DFT results

Q: What does r²SCAN+rVV10 give for amorphous Hf-Sc-Al-O-N (cation ratio Hf:Sc:Al = 67:28:5, N/(N+O) = 0.5) (remark: a learned potential made the glass)?
A: The Cahill-Pohl minimum thermal conductivity at 300 K is 0.94 W/(m K), the Cahill-Pohl minimum thermal conductivity at high temperature is 1.1 W/(m K), the longitudinal speed of sound is 5.19 km/s and the transverse speed of sound is 2.64 km/s.

Q: What does HSE06 give for W_Ga in amorphous GaO (atomic ratio Ga:O = 40:60) (remark: this method failed its lab check; a learned potential made the glass)?
A: The standard deviation over sites of the transition level above valence band (+3/+2) is 0.24 eV and the standard deviation over sites of the transition level above valence band (+2/+1) is 0.31 eV.

Q: What does HSE06 give for KNaNbOF₅ in P4/nmm?
A: The calculated band gap is 6.50 eV.

Task: estimate the HSE06 + SOC result for holes in the valence band of Rb₂(H₃PO₄)(SeO₄) in Pc (remark: The holes are so heavy that they may hop rather than move in bands, which the calculation assumes).
Answer: highest power factor over relaxation time (300 K) 4.9 ×10¹⁰ W/(m K² s), highest power factor over relaxation time (600 K) 4.4 ×10¹⁰ W/(m K² s) and highest power factor over relaxation time (900 K) 3.7 ×10¹⁰ W/(m K² s)

Q: What does HSE06 + SOC give for holes in the valence band of AgCuInGaTe₄ in I4̄?
A: The highest power factor over relaxation time (300 K) is 5.1 ×10¹⁰ W/(m K² s), the highest power factor over relaxation time (600 K) is 15 ×10¹⁰ W/(m K² s) and the highest power factor over relaxation time (900 K) is 29 ×10¹⁰ W/(m K² s).

Q: What does r²SCAN give for Sr₆BiO₈ in Fm3̄m?
A: The site moments (Bi) is 0.08 μB.

Task: estimate the r²SCAN result for Sr2TiO4 in P21/c.
Answer: elastic constant (C46) -6.4 GPa

Q: What does r²SCAN give for HfFe₂Si₂ in I4/mmm?
A: The states at Fermi level with spin-orbit coupling is 0.26 per eV per atom and the cohesive energy with spin-orbit coupling is 5.40 eV/atom.

Task: estimate the r²SCAN+rVV10 result for Fr₂LiGdI₆ in Fm3̄m.
Answer: sizes of spin moments (with spin-orbit coupling, Gd) 6.97 μB and net spin moment (with spin-orbit coupling) 6.97 μB per formula unit

Q: What does r²SCAN+rVV10 give for ordered Mg₀.₅Cd₀.₅Cl₂ in C2/m?
A: The formation energy is -1.82 eV per atom.

Task: estimate the r²SCAN + SOC result for Cs2MnI2Br4 in I4/mmm.
Answer: spin magnetisation 0.11 T

Task: estimate the r²SCAN+rVV10 with HSE06 band edges result for Pnma Ni₂Si(001)/P4₂/mnm TiO₂(100) (remark: this method failed a lab check: a barrier's change between two metals on one substrate).
Answer: electron barrier 0.47 eV and hole barrier 2.90 eV

Task: estimate the r²SCAN result for Sr₂ZnIn₄Ga₃ in P4̄m2.
Answer: plasma frequency 4.47 eV, rms Fermi velocity 8.74 ×10⁵ m/s, resistivity times mean free path 23.2 ×10⁻¹⁶ Ω m², lowest plasma frequency 2.36 eV, highest plasma frequency 5.21 eV and resistivity times mean free path along best axis 17.7 ×10⁻¹⁶ Ω m²

Task: estimate the r²SCAN+rVV10, without spin-orbit coupling, over all directions result for KCdGeAs₂ in P1̄.
Answer: electron effective mass 0.44 electron masses

Task: estimate the rMS-RPBEl result for the (001) surface of MgAg3ZnGa in P21/m (8.9 Å film).
Answer: density of states within about 0.2 eV of the Fermi level 0.320 states/eV per atom

Measurements on NbS2 (3-layer polytype, R3m) find a highest zone-centre phonon of 450 cm⁻¹ (Raman spectroscopy).
Q: What does r²SCAN+D3(BJ) give for 2H-niobium disulphide (remark: without LO-TO splitting)?
A: The highest zone-center phonon is 409 cm⁻¹.

Task: estimate the r²SCAN result for Hf₂CP in P6₃/mmc.
Answer: phonon-limited resistivity at 300 K 26.1 μΩ cm

Q: What does r²SCAN+rVV10 give for La6Sn2BiTe3 in C2/m?
A: The mean Bader basin volume (La) is 25.1 Å³, the mean Bader basin volume (Sn) is 45.1 Å³, the mean Bader basin volume (Bi) is 45.8 Å³ and the mean Bader basin volume (Te) is 44.7 Å³.

Q: What does PBEsol give for MgRuNi₂C in P4/mmm?
A: The lowest optical phonon at the zone centre (negative if imaginary) is 142.0 cm⁻¹.

Q: What does LDA give for Ti4Cu3Hg in I4/mmm?
A: The density of states within about 0.2 eV of the Fermi level is 1.200 states/eV per atom.

Q: What does r²SCAN+rVV10 give for a film of Fm3̄m Pt(100) on I4₁md NbAs(001), coincidence cell 2?
A: The shortest distance across is 2.48 Å.

Task: estimate the r²SCAN result for NaZnSnAs in P2₁2₁2₁.
Answer: formation energy -0.29 eV per atom

Q: What does r²SCAN give for lead zirconate titanate 50/50 in R3m?
A: The electron effective mass is 1.70 electron masses.

Task: estimate the r²SCAN result for Cu5Ga2S7 in C2.
Answer: resistivity times mean free path along worst axis 25.5 ×10⁻¹⁶ Ω m²